Task: estimate the GW (G0W0 from r2SCAN) result for pyrochlore yttrium hafnate.
Answer: calculated Eg 5.40 eV

Task: estimate the HSE06 result for Ag1 As3 S5 [C2/m].
Answer: calculated Eg 0.85 eV

Task: estimate the HSE06 result for potassium cyanide (KCN) [R3m] (external pressure of 20 GPa).
Answer: calculated Eg 5.61 eV

Q: What does HSE06 give for the Cs1 F6 Li1 Ti1 (11-20) surface [P312] (d_slab = 5.3 Å)?
A: The calculated Eg is 7.18 eV.

Q: What does HSE06 give for C8H8Br2CdN2S2 [P-1]?
A: The calculated Eg is 3.76 eV.

Task: estimate the HSE06 result for H2 I4 La1 Nd1 [P-6m2] (remark: 4f levels left out).
Answer: calculated Eg 3.76 eV

Task: estimate the AM05 result for La3SnN2 [I4/mmm] (at 1 GPa).
Answer: calculated Eg 0.00 eV

Q: What does TASK give for InGaS3 [P61]?
A: The calculated Eg is 3.49 eV.
Measurements on it find a band gap of 2.73 eV (imaging spectroscopic ellipsometry).

Q: What does LAK give for Ag1 Al1 Mo2 Ru4 [R-3m] ([0001] axis strained uniaxially by -1.2%)?
A: The calculated Eg is 0.00 eV.

Q: What does HSE06 give for Ge1 H2 K1 [P1]?
A: The calculated Eg is 2.57 eV.

Q: What does HSE06 give for I6 K2 O18 Zr1 [R-3]?
A: The calculated Eg is 4.74 eV.

Q: What does HSE06 give for BaCd2(PO4)2 [R-3]?
A: The calculated Eg is 4.47 eV.

Q: What does HSE06 give for F4 Sr1 Zn1 [Cmc2_1]?
A: The calculated Eg is 6.88 eV.

Q: What does r²SCAN give for Sc3Mg2Pd [Cmmm]?
A: The calculated Eg is 0.00 eV.

Task: estimate the r2SCANh result for Mg8Cd16Zn7PdO32 [C2/m].
Answer: calculated Eg 0.74 eV

Task: estimate the r2SCAN+rVV10 result for Ga2 O3 Sn1 [C2/m].
Answer: calculated Eg 0.00 eV

Task: estimate the HSE06 result for Al1 Cu1 Se4 Sn1 [Imma].
Answer: calculated Eg 0.70 eV
Measurements on Al1 Cu1 Se4 Sn1 (tetragonal) find a band gap of 1.9 eV.

Task: estimate the HSE06 result for Ca11 Fe2 N10 [Cm].
Answer: calculated Eg 1.60 eV

Q: What does r²SCAN give for Bi1 Gd1 O3 [R-3]?
A: The calculated Eg is 3.13 eV.
When Bi1 Gd1 O3 (fluorite-type cubic, Fm-3m) is measured, the band gap is 2.25 eV (powder, UV-Vis diffuse reflectance).

Q: What does LDA give for defect stannite zinc selenogallate [I-42m]?
A: The calculated Eg is 0.95 eV.
As measured, ZnGa2Se4 (I-42m) has a band gap of 2.44 eV (defective stannite, single crystal, 0 K, temperature-dependent optical absorption).

Task: estimate the HSE06 result for Fe17InO24 [Imm2].
Answer: calculated Eg 0.92 eV

Task: estimate the r²SCAN result for Ga3 Sr3 Zn2 [Cmcm].
Answer: calculated Eg 0.00 eV

Task: estimate the HSE06 result for Tl2PaPuSe4 [P2/m].
Answer: calculated Eg 0.30 eV

Task: estimate the r²SCAN result for Cr3 H12 Rb2 Sr1 [R-3m].
Answer: calculated Eg 0.00 eV

Task: estimate the GW (G0W0 from HSE06) result for Hf2 Se6 Ti1 [R-3] (keeping the Hf2ZrSe6 lattice).
Answer: calculated Eg 1.34 eV

Q: What does HSE06 give for Pd1 Sb18 Te9 [P2/m]?
A: The calculated Eg is 0.00 eV.

Task: estimate the HSE06 result for C12H9ClN4O6 [P2_1].
Answer: calculated Eg 2.87 eV

Task: estimate the r²SCAN result for Ga3 Ge2 O14 Sr3 Ta1 [P321].
Answer: calculated Eg 4.28 eV

Task: estimate the LDA result for half-Heusler VCoGe.
Answer: calculated Eg 0.67 eV

Task: estimate the HSE06 result for Fe5MnCoNi5 [Cm].
Answer: calculated Eg 0.00 eV

Q: What does r²SCAN give for Ga4 Ir1 La2 Rh1 [Amm2]?
A: The calculated Eg is 0.00 eV.

Q: What does GW (G0W0 from r2SCAN) give for ordered Sn0.5Si2.5N4 [F-43m]?
A: The calculated Eg is 4.93 eV.